Simulation summary

| formula | space group | system | lab value | method | remark | result |
|---|---|---|---|---|---|---|
| ZrSb2 | Pnma | - | - | PBEsol | - | enthalpy of formation -0.63 eV/atom |
| Cs34Sr7S24 | P1, triclinic | - | - | r2SCAN | - | theoretical density 3.60 g/cm³; decomposition energy ΔE_d (compound minus competing phases) 32 meV per atom; cohesive energy (E_coh) 3.10 eV/atom |
| Cs3CuO3 | P6_3/m, hexagonal | - | - | r2SCAN+rVV10 | - | theoretical density 4.76 g/cm³; cohesive energy (E_coh) 3.34 eV/atom |
| LiBe2F5 | C2/c | - | - | r2SCAN | - | high-frequency dielectric constant ε_∞ 1.78 |
| Bi4BrCl3 | Cm, monoclinic | - | - | r2SCAN+rVV10 | - | theoretical density 6.63 g/cm³; cohesive energy (E_coh) 2.67 eV/atom |
| Mn3TiO6 | R3, rhombohedral | - | - | r2SCAN+U | - | largest atomic magnetic moment 4.12 μB; volume magnetization μ_0M 0.33 T; energetic preference for ferromagnetism over the lowest-lying alternative ordering -23 meV per magnetic atom |
| B1 barium selenide | - | -1% strain applied along the [110] axis | unstrained BaSe (Fm-3m): highest zone-centre phonon 100 cm⁻¹ (infrared reflection TO mode) | PBEsol | without LO-TO splitting | highest phonon wavenumber at q = 0 (without LO–TO splitting) 110 cm⁻¹ |
| L10 TiGa | P4/mmm, tetragonal | - | - | PBEsol | - | resistivity–mean free path product in the basal plane 8.419 10⁻¹⁶ Ω m²; ρ_0 × λ (∥ c) 12.24 10⁻¹⁶ Ω m² |
| Sc5Ni4Cd | P4/mmm | - | - | r2SCAN | - | theoretical density 5.65 g/cm³; decomposition energy ΔE_d (compound minus competing phases) 3 meV per atom; cohesive energy (E_coh) 4.42 eV/atom; N(E_F) 0.68 per eV per atom |
| cristobalite-type boron phosphate | - | +1.5% biaxial (001) strain at constant perpendicular cell length | - | LDA | - | calculated E_gap 7.65 eV |
| W3Ag | Pm-3m, cubic | - | - | PBEsol | - | density of states within about 0.2 eV of the Fermi energy 0.553 states/eV per atom; mean magnitude of the group velocity on the Fermi surface 6.330 10⁵ m/s; directionally averaged bare plasma frequency 6.476 eV; ρ_0λ averaged over transport directions 8.152 10⁻¹⁶ Ω m² |
| rock-salt LaS | Fm-3m | +1% biaxial strain in the (001) plane | unstrained LaS (Fm-3m): volume 24.24 Å³/atom (diffraction) | optB88-vdW | - | volume per atom 26.1 Å3/atom |